First-principles data

r²SCAN with HSE06 band edges run on CdGeAsP (space group I212121), O_{P} finished: (+/-) thermodynamic transition level above the valence band edge = 0.70 eV, (+/-) thermodynamic transition level below the conduction band edge = 0.35 eV
DFT (PBEsol) run on C11b molybdenum digermanide, -1.6% [001] uniaxial strain finished: volume = 14.7 Å³/atom; vs measured: unstrained MoGe2 (Pnma): volume = 15.65 Å³/atom (diffraction)
DFT (r2SCAN) run on GdTbAg2Se4 (space group Cmm2) (remark: 4f levels left out) finished: calculated band gap = 1.36 eV
DFT (r2SCAN) run on BOYS (space group R-3) finished: average second-order on-site IFC of Sr atoms = 109 N/m, average second-order on-site IFC of Y atoms = 257 N/m, average second-order on-site IFC of B atoms = 621 N/m, average second-order on-site IFC of O atoms = 296 N/m
DFT (r2SCAN) run on Y2MgZrO6 (space group P21/c), T = 300 K finished: lattice thermal conductivity along the a axis within a single 100 nm grain = 2.6 W/(m·K), lattice thermal conductivity along the b axis within a single 100 nm grain = 2.4 W/(m·K), phonon thermal conductivity in the c direction inside one 100 nm grain = 2.4 W/(m·K)
r²SCAN+rVV10 with HSE06 band edges run on cubic LaAlO3(110) contacted by rhombohedral Bi(0001) (remark: this method failed a lab check: a barrier's change between two metals on one substrate) finished: electron injection barrier = 1.45 eV, hole injection barrier = 3.42 eV
hybrid DFT (HSE06) run on Tl2CdMnBr6 (space group R-3) finished: calculated minimum direct band gap = 3.01 eV, calculated band gap including spin-orbit coupling = 2.99 eV
DFT (r2SCAN) run on MoTcO6 (space group Fm-3m) finished: enthalpy of formation = -1.70 eV per atom
GW (G0W0 from HSE06) run on InGeS3 (space group P-31m) finished: calculated minimum direct band gap = 3.064 eV
DFT (r2SCAN) run on Hf2NbCrC4 (space group R-3m) finished: bulk modulus = 249 GPa
r²SCAN+U run on Rb7Na4CaCe4F24 (space group P1) finished: volume = 18.4 Å³/atom
hybrid DFT (HSE06) run on NbCo5 (space group F-43m), at 6 GPa (remark: doubtful: the run may have ended in a false, metastable or unconverged electronic or spin state) finished: electronic DOS in a window of about ±0.2 eV centered on the Fermi energy = 0.548 states/eV per atom, spin polarisation in the vicinity of the Fermi level = -45.42 %
DFT (r2SCAN) run on ordered K0.5Na0.5TiTe2 (space group P-3m1) finished: enthalpy of formation = -1.01 eV per atom
r²SCAN+rVV10 run on C6H6KNaO7 (space group P-1) finished: K/G = 1.79, longitudinal sound velocity = 4.73 km s⁻¹, transverse sound velocity = 2.68 km s⁻¹, mean acoustic wave velocity = 2.98 km s⁻¹, characteristic Debye temperature Θ = 409 K, minimum lattice thermal conductivity = 1.2 W/(m·K)
DFT (r2SCAN) run on RhAg3Cu4 (space group P2/m) finished: minimum distance from Ag to its nearest neighbors = 2.622 Å, maximum distance from Ag to its first-shell neighbors = 2.826 Å
r²SCAN+rVV10 run on Y4SnTe4 (space group C2/m), T = 600 K finished: size of cubic forces relative to harmonic forces in per cent for classical thermal motion = 26, percent of heat-carrying phonon scattering due to four-phonon processes = 11, percent of lattice heat conduction due to interband phonon tunneling = 7